η-Ta2N3 by DFT (r2SCAN) => average volume per atom 10 Å^3/atom
Ni13Co2 (#2) by DFT (r2SCAN) => average volume per atom 11 Å^3/atom
AlInCu2SeS3 (#1) by DFT (r2SCAN) => average volume per atom 20 Å^3/atom
Sn3Mn2O8 (#12) by MACE-MPA-0 (machine-learned potential) => average volume per atom 13 Å^3/atom
Ga2CuIr2FeTi2 (#115) by DFT (r2SCAN) => average volume per atom 14 Å^3/atom
InAgSeS (#24) by DFT (r2SCAN) => average volume per atom 26 Å^3/atom
VTi2SiP5 (#156) by r²SCAN+rVV10 => average volume per atom 17 Å^3/atom
HgTl2LiBr5 (#36) by r²SCAN+rVV10 => average volume per atom 30 Å^3/atom
CoMnTa4 (#97) by PET-OMat-S (machine-learned potential) => average volume per atom 16 Å^3/atom
Bi2RhLa6 (#189) by r²SCAN+rVV10 => average volume per atom 32 Å^3/atom
HgPb4S5 (R-3m) by DFT (r2SCAN) => average volume per atom 25 Å^3/atom
AuNi8La3 (#160) by DFT (r2SCAN) => average volume per atom 15 Å^3/atom
Mg2Li2SbP (#99) by DFT (r2SCAN) => average volume per atom 22 Å^3/atom
Sr4Ga(CN2)N3 (P21/c) by DFT (r2SCAN) => average volume per atom 17 Å^3/atom [expt.: volume 16.73 Å³/atom (150 K, diffraction)]
CoYF5 (#15) by r²SCAN+U => average volume per atom 15 Å^3/atom
Mo10B4AsP (#97), uniaxial strain ∥ [100]: +2% by PET-OMAD-S (machine-learned potential) => average volume per atom 12 Å^3/atom
Mo3W2Nb4 (#164) by MACE-MPA-0 (machine-learned potential) => average volume per atom 17 Å^3/atom
Li5Fe5Cr2O12 (C2) by r²SCAN+U => average volume per atom 9 Å^3/atom
BeSeO4·4H2O (Cmce) by r²SCAN+rVV10 => average volume per atom 10 Å^3/atom
Al2La6O (#225), uniaxial strain ∥ [110]: +1.5% by DFT (PBEsol) => average volume per atom 27 Å^3/atom
Tl4V2O7 (P-3m1) by hybrid DFT (HSE06) => average volume per atom 19 Å^3/atom [expt.: volume 18.17 Å³/atom (293 K, diffraction)]
V3Se (I-42m) by HISS => average volume per atom 13 Å^3/atom
Sn2Ir2Ba (#139) by DFT (r2SCAN) => average volume per atom 23 Å^3/atom
Al2B4N5P (R3) by DFT (LDA) => average volume per atom 9 Å^3/atom
NaRb3I8 (#8) by DFT (r2SCAN) => average volume per atom 49 Å^3/atom
HgMgSe2 (#122) by r²SCAN+rVV10 => average volume per atom 27 Å^3/atom
CdLaTlSe3 (#63) by r²SCAN+rVV10 => average volume per atom 30 Å^3/atom
AuLiSrGeS2Se2 (#1) by hybrid DFT (HSE06) => average volume per atom 24 Å^3/atom
TiNbZn2 (P4/mmm) by DFT (PBEsol) => average volume per atom 15 Å^3/atom
SO2 (#41), P = 1 GPa by rev-vdW-DF2 => average volume per atom 16 Å^3/atom [expt.: SO2 (Aea2) at ambient pressure: volume 18.45 Å³/atom (143 K, diffraction)]
SrP2TeO8 (#14) by DFT (r2SCAN) => average volume per atom 13 Å^3/atom
Ga4P3N (#8) by PET-OMAD-S (machine-learned potential) => average volume per atom 18 Å^3/atom